DFT results

Q: What does r²SCAN+rVV10 shifted to the HSE06 gap give for Cl9 Nd7 S6 (#13)?
A: The refractive index at long wavelengths is 2.18, the electronic permittivity is 4.74, the refractive index at 589 nm is 2.26, the birefringence at long wavelengths is 0.101, the birefringence at 589 nm is 0.129 and the Abbe number is 18.

Q: What does DFT-r2SCAN give for Sr2Pd5Ag12 (R-3m)?
A: The electrons per atom (filled shells, Pd 4d) is 9.5, the band centre from the Fermi level (filled shells, Pd 4d) is -2.29 eV, the electrons per atom (filled shells, Ag 4d) is 9.9 and the band centre from the Fermi level (filled shells, Ag 4d) is -4.74 eV.

Task: estimate the DFT-r2SCAN result for In5 Sn1 Sr2 (#107).
Answer: states at the Fermi level 0.35 per eV per atom

Q: What does r²SCAN+D3(BJ) give for strontium titanium trioxide (#161) (remark: without LO-TO splitting)?
A: The highest zone-center phonon frequency is 847 cm⁻¹.
Measurements on SrTiO3 (cubic perovskite, Pm-3m) find a highest zone-centre phonon of 546 cm⁻¹ (earlier experimental reports).

Q: What does DFT-r2SCAN give for Pd2 S3 Tl1 (#164)?
A: The energy above hull is 0.0 meV/atom, the cohesive energy is 3.65 eV/atom, the density is 6.55 g/cm³ and the formation energy with spin-orbit coupling is -0.434 eV/atom.

Q: What does r²SCAN+U give for Hg3NiO5 (C2/c)?
A: The formation energy is -0.43 eV per atom.

Q: What does DFT-HSE06 give for V4O9 (C2/m)?
A: The calculated band gap is 0.00 eV.

Q: What does DFT-r2SCAN give for In2 O6 Sc1 Y1 (#146) (remark: signs depend on the cell's orientation)?
A: The ions' part of the Pockels coefficient (r33) is 2.56 pm/V, the ions' part of the Pockels coefficient (r11) is -0.51 pm/V, the ions' part of the Pockels coefficient (r22) is -0.66 pm/V, the ions' part of the Pockels coefficient (r51) is -0.06 pm/V, the ions' part of the Pockels coefficient (r41) is 0.03 pm/V and the ions' part of the Pockels coefficient (r13) is 0.21 pm/V.

Task: estimate the DFT-r2SCAN result for Cu2ZnSiTe2S2 (Fmm2).
Answer: rms displacement along one axis at 0 K (Cu) 0.053 Å, rms displacement along one axis at 0 K (Zn) 0.051 Å, rms displacement along one axis at 0 K (Si) 0.049 Å, rms displacement along one axis at 0 K (Te) 0.038 Å and rms displacement along one axis at 0 K (S) 0.051 Å

Task: estimate the DFT-r2SCAN result for As2 C1 Ca2 Ru2 (#12).
Answer: absorption of a small sphere in water (400 to 700 nm) 16 μm²/μm³ and absorption of a small sphere in water (700 to 1350 nm) 7.5 μm²/μm³

Task: estimate the GAM result for Re2 Se5 Ta2 Te3 (#156).
Answer: density of states within about 0.4 eV of the Fermi level 0.710 states/eV per atom, spin polarisation near the Fermi level 12.52 % and largest spin moment on one atom 0.572 μB

Task: estimate the DFT-r2SCAN result for As1 Cu2 Se2 Te1 (#36).
Answer: band centre from the Fermi level (filled shells, Te 5s) -11.30 eV, electrons per atom (filled shells, Te 5p) 4.3, band centre from the Fermi level (filled shells, Te 5p) -2.80 eV, electrons per atom (filled shells, Se 4p) 4.6 and band centre from the Fermi level (filled shells, Se 4p) -3.61 eV